DFT results

Compound & Symmetry & Method & Result & observed \\
\hline
GaAg2BSeS3 & P1, No. 1 & PBEsol & volume 18.9 Å3/atom & - \\
Sn3Eu5S12 & Pmc2_1, No. 26 & r²SCAN & volume 23.1 Å3/atom & volume = 22.83 Å³/atom (diffraction) \\
Cu6Zn7Al4Se8S8 & P1 & r²SCAN & ΔH_f -0.79 eV per atom & - \\
ZnPa2Si3 & P-6m2, No. 187 & r²SCAN & Pa 6d PDOS per atom integrated over occupied states 3.4; centroid of the occupied Pa 6d PDOS (E_F = 0) -3.13 eV; Pa 5f PDOS per atom integrated over occupied states 1.7; centroid of the occupied Pa 5f PDOS (E_F = 0) -0.95 eV; Zn 3d PDOS per atom integrated over occupied states 9.9; centroid of the occupied Zn 3d PDOS (E_F = 0) -8.02 eV & - \\